Laboratory data

compound	unit cell volume (lab-measured)
Fe23Yb6 (Mn23Th6 type, Fm-3m, Z = 4)	1704 Å³, or 14.69 Å³ per atom
H12PtC6N4Cl2 (P-1, 25 atoms per cell, 100 K, diffraction)	278.7 Å³, or 11.15 Å³ per atom
SiC (4H, P63mc, Z = 4, 108 K, CBED HOLZ line positions)	83.16 Å³, or 10.39 Å³ per atom
UAsS (P4/nmm, 6 atoms per cell, X-ray diffraction)	122.8 Å³, or 20.47 Å³ per atom